First-principles data

| compound | space group | system | functional | remark | computed band gap [eV] | experiment |
|---|---|---|---|---|---|---|
| hafnium silicide (Hf$_{2}$Si) | P-62m, hexagonal | (10-10)-oriented surface, 6.3 Å thin film | HSEsol | - | 0.00 | - |
| barium manganese antimonide (BaMn$_{2}$Sb$_{2}$) | I4/mmm, tetragonal | - | HSE06 hybrid DFT | - | 0.83 | band gap 0.41 eV (tetragonal ThCr2Si2-type, four-probe electrical resistivity) |
| SnTc(PO4)2 | C2/m | - | HSE06 hybrid DFT | - | 3.08 | - |
| Cu2 Ga2 Ge1 S8 Si1 | C2, monoclinic | - | HSE06 hybrid DFT | - | 2.25 | - |
| intermetallic Co$_{3}$Ag$_{2}$Cu$_{2}$ | I4mm, tetragonal | (100)-oriented surface, 5.3 Å thin film | HISS | - | 0.00 | - |
| intermetallic Ru$_{3}$Ga$_{2}$Al | - | slab model of the (010) surface, film thickness ~13 Å, {110}-oriented with respect to the parent cubic axes, Si in place of the outermost Ga | WC | - | 0.00 | - |
| RbSrLaBr6 | P-31c | - | r2SCAN+rVV10 | - | 4.53 | - |
| intermetallic Sc$_{2}$HfAg | P4/mmm, tetragonal | - | r2SCAN meta-GGA | - | 0.00 | - |
| barium yttrium palladium oxide (BaY$_{2}$PdO$_{5}$) | P4/mbm, tetragonal | - | HSEsol | - | 4.11 | - |
| tantalum telluride (Ta$_{3}$Te$_{4}$) | C2/m, monoclinic | - | HSE06 hybrid DFT | - | 0.00 | - |
| zinc vanadium oxide (ZnV$_{2}$O$_{6}$) | P-1, triclinic | - | HSE06 hybrid DFT | - | 3.67 | ZnV2O6 (C2/m): band gap 2.09 eV (powder, diffuse reflectance) |
| nickel manganese iodide (NiMnI$_{4}$) | R-3m, rhombohedral | - | HSE06 hybrid DFT | - | 2.23 | - |
| actinium nickel manganese oxide (Ac$_{2}$NiMnO$_{6}$) | C2/m, monoclinic | - | HSE06 hybrid DFT | - | 2.39 | - |
| cerium tungsten nitride (Ce$_{3}$W$_{2}$N$_{6}$) | I4/mmm, tetragonal | - | HSE06 hybrid DFT | - | 0.00 | - |
| titanium vanadium silicide (TiVSi$_{4}$) | C2/m, monoclinic | (001)-oriented surface, 14.2 Å thin film | HSE06 hybrid DFT | - | 0.00 | - |
| Br2 Cl4 Ru1 Tl2 | C2/m, monoclinic | - | HSE06 hybrid DFT | - | 1.26 | - |
| intermetallic Co$_{3}$Pt$_{4}$Cu$_{5}$ | P3m1, trigonal | in the unit cell of Co$_{3}$Ag$_{4}$Cu$_{5}$ | HSE06 hybrid DFT | doubtful: the cell isn't fully relaxed | 0.00 | - |
| zirconium tantalum nitride (ZrTaN$_{3}$) | Pnma, orthorhombic | (001)-oriented surface, 12.0 Å thin film | HISS+SOC | - | 1.40 | - |
| Sr2ZnNBi | P21/m | - | DFT (PBEsol) | doubtful: the gap is so narrow that the bands may be crossed or inverted | 0.11 | - |
| F5 O2 V3 | Immm, orthorhombic | - | HSE06 hybrid DFT | - | 2.48 | - |
| Cd2MnS3 | P63mc | on the lattice of Cd2ZnS3 | HSE06 hybrid DFT | - | 1.96 | - |
| yttrium scandium telluride (Y$_{6}$Sc$_{7}$Te$_{14}$) | R-3, rhombohedral | - | r2SCAN meta-GGA | - | 0.00 | - |
| HfZrTi2Se8 | - | sheet, +1% uniaxial strain in its plane, at right angles to a shortest lattice vector | HSE06 hybrid DFT | - | 0.64 | - |
| erbium rhodium antimonide (Er$_{4}$Rh$_{7}$Sb$_{6}$) | Im-3m, cubic | - | r2SCAN meta-GGA | 4f levels left out | 0.00 | - |
| SiS2 | Pnnm | - | HSE06 hybrid DFT | - | 1.62 | - |
| Cl6 Li2 Te1 | P-31m, trigonal | - | r2SCAN+D3(BJ) | - | 2.94 | - |
| K1 Na3 O10 S4 | Pm, monoclinic | - | HSE06 hybrid DFT | - | 4.78 | - |
| copper magnesium vanadium oxide (CuMg$_{4}$V$_{3}$O$_{12}$) | I-42d, tetragonal | - | HSE06 hybrid DFT | - | 2.82 | - |
| Al1 Cu2 In1 S3 Se1 | P1, triclinic | - | HSE06 hybrid DFT | - | 1.88 | - |
| La2Zn3NiAl2 | P3m1 | - | HSE06 hybrid DFT | - | 0.00 | - |
| As10 Te3 | R-3m, rhombohedral | - | r2SCAN+rVV10 | - | 0.00 | - |
| C-type FeP$_{3}$O$_{9}$ | - | - | r2SCAN+U | - | 3.10 | - |